crystal, space group, system, theory, remark, result, measured
MgMnP4O12, C2/c, at 600 K, r2SCAN+U, -, cubic forces at classical thermal displacements percent of harmonic 18; tunnelling percent of conductivity 58, -
cubic Nd₃Au₃Bi₄, No. 220, -, r2SCAN+rVV10, -, elastic constant (C11) 127 GPa; elastic constant (C12) 54.1 GPa; elastic constant (C44) 42.4 GPa, -
monoclinic Li₂BiSbSe₄, No. 10, -, r2SCAN, -, distance to the next valence band 0.51 eV, -
orthorhombic CaZrO₃, No. 62, -, PBEsol, -, volume 12.7 Å³ per atom, volume 12.87 Å³/atom (diffraction)
monoclinic MnB₂S₄O₁₆, No. 14, -, r2SCAN+U, -, energy above hull 0.0 meV/atom; density 2.71 g/cm³, -
monoclinic K₂SmHoTe₄, No. 10, -, r2SCAN+rVV10, -, "electrons per atom (filled shells, Te 5p) 4.8; band centre from the valence band top (filled shells, Te 5p) -1.71 eV", -
orthorhombic SrCa₃Ir₂Ag₂N₂, No. 51, -, HSE06, -, density of states within about 0.4 eV of the Fermi level 0.331 states/eV per atom, -
tetragonal Mn₃Ta₂O₈, No. 88, -, revTPSS, in its own antiferromagnetic order, net magnetic moment 0.00 μB per atom, -
Cu3Hg2In3Te8, P-4, -, SevenNet-l3i5 (machine-learned potential), -, shear modulus (Hill average) 15.97 GPa; Young's modulus (Hill average) 42.22 GPa; elastic constant C11 51.72 GPa; elastic constant C12 32.95 GPa; elastic constant C13 33.35 GPa; elastic constant C33 53.15 GPa, -
monoclinic Zn₂GeSiN₄, No. 4, -, HSE06, -, electronic permittivity 4.86; refractive index 2.20; birefringence 0.025; reflectance below the gap 0.141; electronic polarisability 11.6 Å³ per formula unit, -
Pb₀.₇₃₃Y₀.₂₆₇Te, No. 225, chemically disordered alloy, r2SCAN+rVV10, "The cell didn't keep the structure that is given, since its atoms moved up to 1.7 Å from their sites, so its values are those of a distorted form", mean lengths of the given structures bonds (Pb–Te) 3.33 Å; mean lengths of the given structures bonds (Y–Te) 3.16 Å, -
MnCoAs, Pnma, -, r2SCAN, -, states at the Fermi level 0.26 per eV per atom, -
tetragonal Na₂PbF₂I₄, No. 139, -, SevenNet-l3i5 (machine-learned potential), -, volume 32.0 Å³ per atom, -
Ti5NbC5, C2/m, -, r2SCAN, -, colour CIELAB (L*) 73; colour CIELAB (a*) 3; colour CIELAB (b*) 2; colour CIELAB (C*) 4, -
trigonal Ga₇Bi₂, No. 162, -, HSE06, doubtful: it includes the strain energy of another functional's geometry, formation energy 0.15 eV per atom, -
rhombohedral La₂Se₃, No. 167, -, WC, -, calculated band gap 2.25 eV, La2Se3 (I-43d): band gap 2.3 eV
zinc-blende GaAs, F-43m, Si on As's site, HSE06, -, net spin moment (charge -1) 0 μB, -
La3Ag2In4, C2/m, -, r2SCAN, -, "electrons per atom (filled shells, La 5d) 2.1; band centre from the Fermi level (filled shells, La 5d) -2.12 eV; electrons per atom (filled shells, La 4f) 0.1; band centre from the Fermi level (filled shells, La 4f) -1.46 eV; electrons per atom (filled shells, Ag 4d) 9.7; band centre from the Fermi level (filled shells, Ag 4d) -5.10 eV", -
rhombohedral Sb₄Te₃, No. 166, -, r2SCAN+rVV10, -, vibrational free energy (50 K) 15 meV/atom; vibrational free energy (100 K) 7 meV/atom; vibrational free energy (200 K) -26 meV/atom; vibrational free energy (298 K) -70 meV/atom; vibrational free energy (600 K) -250 meV/atom; vibrational free energy (1000 K) -549 meV/atom, -
Sr4Pt3Ga, Pmm2, "neutral Ga-on-Pt antisite (next to 2 Ga), 32-atom cell, from the pure elements", BLYP, doubtful: it includes the strain energy of another functional's geometry, formation energy 1.58 eV, -
hexagonal LiMg₄Os₂H₁₃, No. 194, "Li on the Mg site, 4f site (1/3, 2/3, 0.55), chemical potentials fixed by the decomposition products", r2SCAN with HSE06 band edges, further charges may be stable, formation energy with Fermi level in mid gap 1.04 eV, -
tetragonal HgIn₄Te₃, No. 121, -, r2SCAN+rVV10, -, volume 37.3 Å³ per atom, -
rhombohedral La₂FeRu₃, No. 166, -, r2SCAN, -, field gradient Vzz (La) 5.07 ×10²¹ V/m²; field gradient's asymmetry (La) 0.00; quadrupole coupling size (La) 25.2 MHz; highest NQR line (La) 5.41 MHz; field gradient Vzz (Fe) -6.01 ×10²¹ V/m²; field gradient's asymmetry (Fe) 0.00, -
orthorhombic Li₅AsS₄Br₂, No. 38, -, r2SCAN shifted to the HSE06 gap, -, refractive index at 589 nm (along a) 2.05; refractive index at 589 nm (along b) 2.09; refractive index at 589 nm (along c) 2.12, -
PuTc2Ge2C, P4/mmm, -, r2SCAN, -, site moments (Pu) 4.76 μB; site moments (Tc) 0.07 μB; site moments (Ge) -0.04 μB; site moments (C) -0.05 μB, -
Sn7Ge3O20, Cmmm, -, r2SCAN, -, density 6.74 g/cm³; energy above competing phases 28 meV/atom; cohesive energy 4.83 eV/atom, -
ThAs, Pm-3m, -, r2SCAN, -, net magnetic moment 0.30 μB per atom, -
monoclinic NaCr₅S₈, No. 8, -, r2SCAN, -, magnetisation 0.14 T, -
tetragonal Cu₉Au₂Zn, No. 123, -, r2SCAN, -, resistivity times mean free path along worst axis 8.52 ×10⁻¹⁶ Ω m², -
Li8Mg4Hg3CdP8, P-4, -, r2SCAN, -, volume 18.4 Å³ per atom, -
monoclinic Pd₃AuBi, No. 11, -, r2SCAN, -, absorption of a small sphere in water (400 to 700 nm) 18 μm²/μm³; absorption of a small sphere in water (700 to 1350 nm) 4.5 μm²/μm³, -
cubic CSe₂, No. 205, under an applied pressure of 1.5 GPa, rVV10, -, mean electron effective mass 1.45 electron masses, -